Crystal; Symmetry; System; Functional; Volume per atom [Å3/atom]; measured
trigonal Rb₃AcU₂O₉; P3̄m1; -; r2SCAN; 17.6; -
Sr3WN4; P-421c; -; r²SCAN+rVV10; 17.1; -
tetragonal La₂TiAu₃Ge₄; P4̄m2; -; r2SCAN; 21.0; -
Cd2SSe; P3m1; -; r2SCAN; 27.2; -
hexagonal Zr₁₀Al₃Sb₃; P6̄2m; -; r²SCAN+rVV10; 21.5; -
triclinic Co₂As₂O₅; P1̄; -; r²SCAN+U; 13.5; -
monoclinic Pd₂AuGaO₅; P2₁/m; -; r2SCAN; 12.7; -
hexagonal ordered W₀.₇₅Mo₀.₂₅Os; P6̄m2; -; r2SCAN; 14.9; -
orthorhombic BaAu₂GeS₄; I222; -; r²SCAN+rVV10; 24.6; -
monoclinic Cu₃(PO₄)₂·H₂O; C2/c; -; r²SCAN+U; 10.2; volume 10.33 Å³/atom (diffraction)
monoclinic Fr₂TlBr₃; C2/m; -; r²SCAN+rVV10; 44.6; -
hexagonal PaHSe; P6̄m2; -; r2SCAN; 17.7; -
tetragonal AuInSn; P4₂/mmc; -; r2SCAN; 24.5; -
SrAu2O4; I41/a; -; r²SCAN0; 13.8; volume 13.88 Å³/atom (diffraction)
InOBr; Pmmn; -; r²SCAN+rVV10; 21.2; -
monoclinic Cu₂HfS₃; C2/m; -; r2SCAN; 18.6; -
Mg2NbN3; C2/m; -; r2SCAN; 10.4; -
Na4Cu3FeO8; P-1; -; r²SCAN+U; 10.9; -
β-InSe; P63/mmc; +2% biaxial strain in the (0001) plane; SevenNet-l3i5+D3(BJ) (machine-learned potential); 30.7; -
Ga2AlBP4; Amm2; -4.5% uniaxial strain along [010]; LDA; 17.3; -
rhombohedral CdSnBr₆; R3̄; -; r2SCAN; 30.1; -
MoCoNi2Si5; Imm2; -1% biaxial strain in the (100) plane; r2SCAN; 13.1; -
MgHgZn3Te5; R3m; -; r2SCAN; 30.9; -
V6MnCo; Cmmm; Cmmm order; r2SCAN; 12.2; -
rhombohedral Li₅HF₄; R3̄m; +3% biaxial strain in the (0001) plane; HSE06; 8.5; -
tetragonal ordered MgTe₀.₅S₀.₅; I4̄2d; -; r²SCAN+rVV10; 27.4; -
trigonal VTi₂Pt₂S₁₀; P3̄m1; -; r²SCAN+D3(BJ); 18.9; -
monoclinic FePt; C2/m; -; CHGNet 0.3.0 (machine-learned potential); 13.7; FePt (P4/mmm): volume 13.70 Å³/atom (diffraction)
monoclinic Hg₁₁Ga₄P₄Cl₁₆; C2/m; -; r²SCAN+rVV10; 28.7; volume 29.07 Å³/atom (293 K, diffraction)
hexagonal CsMgCl₃; P6₃/mmc; -; r²SCAN+rVV10; 27.4; -
Hf2Ni3; I4/mmm; -; r²SCAN+rVV10; 14.5; -
orthorhombic TmFeO₃; Pnma; -; r²SCAN0; 10.8; volume 11.10 Å³/atom (diffraction)